Task: estimate the BLYP result for In2IrLi (Fm-3m).
Answer: V/N 18.7 Å³ per atom
In the lab, it shows a volume of 16.88 Å³/atom (diffraction).

Task: estimate the r2SCAN result for CaN2H4 (I4_1/amd).
Answer: r2SCAN electronic dielectric constant 2.85

Q: What does PBEsol with the coupling to phonons give for TlHgNa4Sb (R3m)?
A: The γ is 8.82 mJ/(mol K²).

Task: estimate the r²SCAN+rVV10 result for Co2Ca3O4Br2 (Immm) (remark: the magnetic order is undecided).
Answer: maximum local magnetic moment 2.04 Bohr magnetons, saturation magnetic polarisation J_s 0.00 T, absolute spin polarisation at the Fermi level 0.0 % and energy advantage of parallel spin alignment over the best alternative arrangement -0.5 meV per magnetic atom

Q: What does r2SCAN give for NbSCl (R3m)?
A: The D_calc is 4.20 g/cm³, the ΔE vs. competing phases is 39 meV per atom and the cohesive energy is 4.98 eV/atom.

Q: What does PBE give for galena (PbS) (Fm-3m) (at p = 3 GPa)?
A: The V/N is 25.7 Å³ per atom.
Experiment gives PbS (Fm-3m) at ambient pressure a volume of 25.98 Å³/atom (200 K, diffraction).

Task: estimate the r2SCAN result for BeB2P3 (Imm2).
Answer: magnetization M 0.00 μB per atom

Q: What does r2SCAN give for FeCo3PtAl3 (R-3m)?
A: The D_calc is 8.59 g/cm³, the ΔE vs. competing phases is 56 meV per atom, the cohesive energy is 4.96 eV/atom and the D(E_F) is 0.19 per eV per atom.

Q: What does r2SCAN give for LuCsO2 (P6_3/mmc)?
A: The D_calc is 8.00 g/cm³, the ΔE vs. competing phases is 5 meV per atom and the cohesive energy is 5.54 eV/atom.
In experiments on LuCsO2 (phase not stated), the density is 7.8 g/cm³.

Task: estimate the r2SCAN result for C (Fd-3m) (-0.8% biaxial strain in the (001) plane).
Answer: computed minimum direct energy gap 5.792 eV
In experiments on unstrained C (diamond, Fd-3m), the smallest direct gap is 7.3 eV.

Q: What does r2SCAN give for NiCo5Hf2B2 (P4/mbm)?
A: The V/N is 11.1 Å³ per atom.

Task: estimate the PBEsol+DMFT at 600 K with a fixed double counting result for Ni7La3B2 (R-3m).
Answer: magnetic-ion character at the poorer band edge in DMFT, set to 0 if gapless or if a wide band determines the gap 0.0 %

Task: estimate the PBE result for SrS2O7 (C2/c).
Answer: magnetization M 0.00 μB per atom

Task: estimate the PBEsol result for AlIn2N3 (P-3m1) (-2.4% [0001] uniaxial strain).
Answer: V/N 11.0 Å³ per atom

Q: What does r2SCAN give for VZrP (Pnma)?
A: The K_0 is 186 GPa.

Task: estimate the r2SCAN result for Mo5SiB2 T2 phase.
Answer: formation energy from the elements -0.42 eV/atom

Q: What does PBEsol give for LaScAs2 (P4/mmm)?
A: The polycrystalline longitudinal sound velocity is 4.922 km/s, the speed of sound (shear waves, polycrystal) is 2.839 km/s and the Debye temperature (elastic) is 322.5 K.

Task: estimate the r2SCAN result for Sm3NiAl3Ge2 (P-62m).
Answer: D_calc 6.73 g/cm³ and D(E_F) 0.401 per eV per atom

Q: What does r2SCAN give for FeNiLa2O6 (R-3)?
A: The formation energy from the elements is -2.64 eV/atom.

Q: What does PBE give for CrGaB (Cmcm)?
A: The formation energy from the elements is -0.21 eV/atom.

Q: What does r²SCAN+rVV10 give for ScZrTe4I (Pmm2)?
A: The magnetization M is 0.00 μB per atom.

Q: What does r2SCAN give for Ni2LaSi2 (I4/mmm)?
A: The magnetization M is 0.00 μB per atom.

Q: What does r²SCAN+rVV10 give for Ga7Rb (R-3m)?
A: The V/N is 22.1 Å³ per atom.
Experimentally, Ga7Rb (R-3m) has a volume of 22.46 Å³/atom (diffraction).

Q: What does PET-OMAD-S (machine-learned potential) give for RuMoSi (F-43m)?
A: The V/N is 15.8 Å³ per atom.

Task: estimate the r2SCAN result for NbFeSb (F-43m).
Answer: computed band-gap energy 0.74 eV
Experimentally, it has a band gap of 0.51 eV (at an unstated temperature, from high-temperature transport measurements).

Q: What does PBEsol give for Sr2PdSiC6 (P-6m2)?
A: The magnetization M is 0.00 μB per atom.

Q: What does r²SCAN+rVV10 give for Hg2K (P6/mmm)?
A: The computed band-gap energy is 0.00 eV.
In the lab, Hg2K (Imma) shows a band gap of 0 eV (a metal, no gap).

Task: estimate the rSCAN result for ferroselite (FeSe2) (remark: doubtful: it includes the strain energy of another functional's geometry).
Answer: formation energy from the elements -0.29 eV/atom
Experiment gives it a formation enthalpy of -108.7 kJ/mol (298 K).

Task: estimate the PBEsol result for TaTiN (P3m1) (fixed TiWN cell).
Answer: basal-plane resistivity due to electron-phonon scattering at room temperature 19.74 uOhm cm, phonon-induced electrical resistivity in the c direction at room temperature 12.95 uOhm cm, EPC constant λ 0.190 and 300 K electron mean free path 14.21 nm

Task: estimate the r2SCAN result for Fe4BP (P4/mcc).
Answer: maximum local magnetic moment 2.49 Bohr magnetons, saturation magnetic polarisation J_s 1.80 T, absolute spin polarisation at the Fermi level 35 % and energy advantage of parallel spin alignment over the best alternative arrangement 72 meV per magnetic atom

Q: What does PBEsol give for HfNbC2 (I41/amd)?
A: The V/N is 11.6 Å³ per atom.

Task: estimate the PBEsol result for D022 VAl3 (I4/mmm) (-1.6% uniaxial strain along [110]).
Answer: lattice parameter along the a axis 3.710 Å, lattice constant c 8.268 Å, D_calc 3.849 g/cm³, mean nearest-neighbor separation 2.601 Å, minimum distance from V to its nearest neighbors 2.601 Å and maximum distance from V to its first-shell neighbors 2.777 Å
Experimentally, unstrained VAl3 (D022, I4/mmm) has a = 3.78, c = 8.321 Å.